{"compound": "AgInS₂", "space_group": "R3̄m, rhombohedral", "method": "G0W0 from r2SCAN", "G0W0-corrected r2SCAN minimum direct band gap [eV]": 0.88, "ΔE_g (direct minus fundamental, G0W0 from r²SCAN) [eV]": 0.05, "measured": "AgInS2 (I-42d): band gap = 1.87 eV (300 K)"}